DFT results

hexagonal ZnSc$_4$N$_2$S (P$\bar{6}$m2, #187); r²SCAN; distance to the convex hull 107 meV atom⁻¹; cohesion energy 5.38 eV/atom; density of states at the Fermi energy 0.50 per eV per atom; unrenormalized Sommerfeld coefficient γ$_0$ 9.36 mJ/(mol K²); density ρ 4.19 g/cm³
CePtGa (Pnma); r²SCAN; distance to the convex hull 0.0 meV atom⁻¹; cohesion energy 5.28 eV/atom; density of states at the Fermi energy 0.98 per eV per atom; unrenormalized Sommerfeld coefficient γ$_0$ 6.93 mJ/(mol K²); density ρ 10.8 g/cm³; SOC-corrected formation energy -1.102 eV/atom
orthorhombic Sc$_3$RhGaAl$_2$Si$_2$ (Amm2, #38); r²SCAN; distance to the convex hull 0.0 meV atom⁻¹; cohesion energy 4.98 eV/atom; density of states at the Fermi energy 0.30 per eV per atom; unrenormalized Sommerfeld coefficient γ$_0$ 6.39 mJ/(mol K²); density ρ 4.57 g/cm³
cubic La$_3$Pd$_6$Ga$_2$ (Im$\bar{3}$m, #229); r²SCAN; distance to the convex hull 47 meV atom⁻¹; cohesion energy 4.67 eV/atom; density of states at the Fermi energy 0.64 per eV per atom; unrenormalized Sommerfeld coefficient γ$_0$ 16.5 mJ/(mol K²); density ρ 8.89 g/cm³
monoclinic AgNiI$_4$ (C2, #5), under +3% shear between [010] and [100]; PBEsol+DMFT; electronic specific-heat coefficient γ 25.344 mJ/(mol K²)
LaNi2P2 (I4/mmm); PBEsol+DMFT; electronic specific-heat coefficient γ 4.865 mJ/(mol K²) [measured: Sommerfeld coefficient 7.4 mJ/(mol K²) (at low temperatures, from the heat capacity, on a polycrystal)]
Sr2PtTiO6 (P21/c); r²SCAN; molar heat capacity at constant volume at 50 K 34 J/(mol K); molar heat capacity at constant volume at 100 K 92 J/(mol K); molar heat capacity at constant volume at 200 K 164 J/(mol K); molar heat capacity at constant volume at 298 K 199 J/(mol K); molar heat capacity at constant volume at 600 K 233 J/(mol K); molar heat capacity at constant volume at 1000 K 243 J/(mol K)
orthorhombic Sc$_6$Ru$_5$Sn (Immm, #71); r²SCAN; distance to the convex hull 0.0 meV atom⁻¹; cohesion energy 5.54 eV/atom; density of states at the Fermi energy 0.31 per eV per atom; unrenormalized Sommerfeld coefficient γ$_0$ 8.8 mJ/(mol K²); density ρ 7.21 g/cm³; SOC-corrected formation energy -0.630 eV/atom
rhombohedral Hf$_2$TiN$_2$ (R$\bar{3}$m, #166), under +2.25% shear between [0001] and [1$\bar{1}$00]; PBEsol+DMFT; electronic specific-heat coefficient γ 3.915 mJ/(mol K²)
orthorhombic NiIr$_3$Co$_4$ (C222, #21); PBEsol+DMFT; electronic specific-heat coefficient γ 63.936 mJ/(mol K²)
Ni3P (Cmcm); r²SCAN; molar heat capacity at constant volume at 50 K 14.8 J/(mol K); molar heat capacity at constant volume at 100 K 46.0 J/(mol K); molar heat capacity at constant volume at 200 K 77.6 J/(mol K); molar heat capacity at constant volume at 298 K 88.4 J/(mol K); molar heat capacity at constant volume at 600 K 96.8 J/(mol K); molar heat capacity at constant volume at 1000 K 98.8 J/(mol K) [measured: Ni3P (I-4): heat capacity 87.79 J/(mol K) (298 K)]
monoclinic Cr$_8$B$_3$C (C2, #5); PBEsol+DMFT; electronic specific-heat coefficient γ 32.50 mJ/(mol K²)
CePuRh2P2 (P-3m1); r²SCAN; distance to the convex hull 0.0 meV atom⁻¹; cohesion energy 5.46 eV/atom; density of states at the Fermi energy 0.44 per eV per atom; unrenormalized Sommerfeld coefficient γ$_0$ 6.30 mJ/(mol K²); density ρ 9.64 g/cm³; SOC-corrected formation energy -1.322 eV/atom
tetragonal YPdIn$_2$ (I4mm, #107); r²SCAN; distance to the convex hull 0.0 meV atom⁻¹; cohesion energy 4.03 eV/atom; density of states at the Fermi energy 0.36 per eV per atom; unrenormalized Sommerfeld coefficient γ$_0$ 3.36 mJ/(mol K²); density ρ 8.11 g/cm³
orthorhombic Sr$_2$AuAl$_3$ (Fmmm, #69); r²SCAN; distance to the convex hull 64 meV atom⁻¹; cohesion energy 3.39 eV/atom; density of states at the Fermi energy 0.55 per eV per atom; unrenormalized Sommerfeld coefficient γ$_0$ 7.80 mJ/(mol K²); density ρ 4.70 g/cm³; SOC-corrected formation energy -0.438 eV/atom
Bi3NiMn2O9 (C2/c); r2SCAN+U; distance to the convex hull 68 meV atom⁻¹; density of states at the Fermi energy 0.07 per eV per atom; unrenormalized Sommerfeld coefficient γ$_0$ 2.6 mJ/(mol K²); density ρ 8.86 g/cm³; SOC-corrected formation energy -1.425 eV/atom
monoclinic CaCdV$_2$O$_7$ (C2, #5); PET-OMAD-S (machine-learned potential); coefficient of linear expansion at room temperature averaged over the three principal axes 3.300 ppm/K; macroscopic Grüneisen parameter at room temperature 0.358; C$_P$(T = 300 K) 209.6 J/(mol K); absolute entropy at 298.15 K 244.3 J/(mol K)
PdAuZn5 (P4/mmm); r²SCAN; distance to the convex hull 70 meV atom⁻¹; cohesion energy 2.36 eV/atom; density of states at the Fermi energy 0.29 per eV per atom; unrenormalized Sommerfeld coefficient γ$_0$ 4.76 mJ/(mol K²); density ρ 9.46 g/cm³; SOC-corrected formation energy -0.232 eV/atom
orthorhombic MgIrO$_4$ (Pnc2, #30); r²SCAN; vibrational entropy at 100 K 18.0 J/(mol K); vibrational entropy at 200 K 57.6 J/(mol K); vibrational entropy at 298 K 96.0 J/(mol K); vibrational entropy at 600 K 183.0 J/(mol K); vibrational entropy at 1000 K 255.6 J/(mol K)
tetragonal Ta$_3$Nb$_2$Fe$_2$ (I4/mmm, #139); r²SCAN; distance to the convex hull 50 meV atom⁻¹; cohesion energy 6.59 eV/atom; density of states at the Fermi energy 0.67 per eV per atom; unrenormalized Sommerfeld coefficient γ$_0$ 10.99 mJ/(mol K²); density ρ 12.52 g/cm³; SOC-corrected formation energy -0.015 eV/atom
tetragonal Mn$_2$RuIr$_9$ (P4/mmm, #123); r²SCAN; distance to the convex hull 4 meV atom⁻¹; cohesion energy 6.58 eV/atom; density of states at the Fermi energy 0.76 per eV per atom; unrenormalized Sommerfeld coefficient γ$_0$ 21.6 mJ/(mol K²); density ρ 19.23 g/cm³; SOC-corrected formation energy -0.185 eV/atom
monoclinic SrV$_2$O$_6$ (strontium metavanadate) (C2/c, #15); r²SCAN; molar heat capacity at constant volume at 50 K 41.4 J/(mol K); molar heat capacity at constant volume at 100 K 84.6 J/(mol K); molar heat capacity at constant volume at 200 K 136.8 J/(mol K); molar heat capacity at constant volume at 298 K 165.6 J/(mol K); molar heat capacity at constant volume at 600 K 202.5 J/(mol K); molar heat capacity at constant volume at 1000 K 216.0 J/(mol K)
tetragonal PtAg$_2$Au$_9$ (P4/mmm, #123); r²SCAN; distance to the convex hull 9 meV atom⁻¹; cohesion energy 3.55 eV/atom; density of states at the Fermi energy 0.24 per eV per atom; unrenormalized Sommerfeld coefficient γ$_0$ 6.7 mJ/(mol K²); density ρ 17.5 g/cm³; SOC-corrected formation energy -0.030 eV/atom
rhombohedral Fe$_2$S$_3$ (iron(III) sulfide) (R$\bar{3}$, #148); PBEsol+DMFT; electronic specific-heat coefficient γ 25.960 mJ/(mol K²)
monoclinic CrPtGa (Cm, #8); r²SCAN; distance to the convex hull 112 meV atom⁻¹; cohesion energy 4.45 eV/atom; density of states at the Fermi energy 0.32 per eV per atom; unrenormalized Sommerfeld coefficient γ$_0$ 2.25 mJ/(mol K²); density ρ 12.02 g/cm³; SOC-corrected formation energy -0.429 eV/atom
SrLaMg2Rh (P4/mmm); r²SCAN; distance to the convex hull 74 meV atom⁻¹; cohesion energy 3.25 eV/atom; density of states at the Fermi energy 0.61 per eV per atom; unrenormalized Sommerfeld coefficient γ$_0$ 7.25 mJ/(mol K²); density ρ 4.19 g/cm³
amorphous Zr$_{0.73}$Hf$_{0.27}$O$_{0.82}$N$_{0.79}$; r2SCAN+rVV10 (remark: a learned potential made the glass); phonon entropy S$_{ph}$ (T = 300 K) 2.36 k_B per atom; ZPVE 68.1 meV atom⁻¹
hexagonal CdSe (cadmium selenide) (P6$_3$mc, #186); r2SCAN+rVV10; vibrational entropy at 50 K 18.0 J/(mol K); vibrational entropy at 100 K 38.8 J/(mol K); vibrational entropy at 200 K 68.2 J/(mol K); vibrational entropy at 298 K 87.0 J/(mol K); vibrational entropy at 600 K 121.2 J/(mol K); vibrational entropy at 1000 K 146.6 J/(mol K) [measured: CdSe (α, P63mc): standard entropy 86.76 J/(mol K) (298.15 K, low-temperature calorimetry)]
tetragonal Pt$_2$CdZn (P4/mmm, #123); r²SCAN; vibrational entropy at 50 K 21.6 J/(mol K); vibrational entropy at 100 K 62.8 J/(mol K); vibrational entropy at 200 K 122.0 J/(mol K); vibrational entropy at 298 K 160.0 J/(mol K); vibrational entropy at 600 K 228.4 J/(mol K); vibrational entropy at 1000 K 279.2 J/(mol K)
Cu4Al with Pt on 8 of 16 Cu sites; r²SCAN (remark: it fails the test of stability); relative formation volume ΔV$_f$/V$_{elements}$ 0.147 %; energy of formation ΔE$_f$ -0.472 eV/atom; energy relative to competing phases 0.091 eV/atom
rhombohedral SrSc$_2$Pt$_9$ (R$\bar{3}$m, #166); r²SCAN; distance to the convex hull 183 meV atom⁻¹; cohesion energy 5.90 eV/atom; density of states at the Fermi energy 0.80 per eV per atom; unrenormalized Sommerfeld coefficient γ$_0$ 22.6 mJ/(mol K²); density ρ 14.89 g/cm³; SOC-corrected formation energy -0.805 eV/atom
orthorhombic Y$_3$ScAu$_2$ (Pmc2$_1$, #26); r²SCAN; distance to the convex hull 47 meV atom⁻¹; cohesion energy 4.55 eV/atom; density of states at the Fermi energy 0.87 per eV per atom; unrenormalized Sommerfeld coefficient γ$_0$ 12.30 mJ/(mol K²); density ρ 7.75 g/cm³; SOC-corrected formation energy -0.711 eV/atom